In the laboratory, SnO2 (tetragonal, P42/mnm, 6 atoms per cell) shows a unit cell volume of 72 Å³. In the laboratory, ZnS (wurtzite 2H, P63mc, Z = 2) shows a unit cell volume of 78 Å³. In the laboratory, C3H4O2N (P21/c, Z = 4, 296 K, diffraction) shows a unit cell volume of 403 Å³. In the laboratory, C7S2F4 (P21/c, 52 atoms per cell, 293 K, diffraction) shows a unit cell volume of 730 Å³. In the laboratory, NpOS (tetragonal, P4/nmm, 6 atoms per cell) shows a unit cell volume of 97 Å³. In the laboratory, V4C3 (ζ, R-3m, hexagonal axes, Z = 3, single crystal, hexagonal cell, carbon-deficient) shows a unit cell volume of 205 Å³. According to lab measurements, CuInS2 (tetragonal, I-42d, 16 atoms per cell) has a unit cell volume of 336 Å³. According to lab measurements, Cu3BPd3 (Fd-3m, Z = 16, single crystal, single-crystal X-ray diffraction) has a unit cell volume of 1380 Å³. According to lab measurements, GeTe (cubic, Fm-3m, Z = 4) has a unit cell volume of 218 Å³. In the laboratory, Mn3P (tetragonal Ni3P-type, I-4, 32 atoms per cell, powder, 300 K, X-ray diffraction) shows a unit cell volume of 385 Å³. In the laboratory, CuHgSeCl (Pbam, 16 atoms per cell, diffraction) shows a unit cell volume of 377 Å³. According to lab measurements, Ag2PdO2 (Immm, 10 atoms per cell, diffraction) has a unit cell volume of 136 Å³. According to lab measurements, Mg2TiO4 (Fd-3m, 56 atoms per cell) has a unit cell volume of 597 Å³. In the laboratory, CuH6C4PO4 (P21/c, Z = 4, 90 K, diffraction) shows a unit cell volume of 602 Å³. In the laboratory, TiPOCl7 (Pbca, Z = 8, diffraction) shows a unit cell volume of 2140 Å³. In the laboratory, Nd2O3 (La2O3 type, P-3m1, Z = 1) shows a unit cell volume of 76 Å³.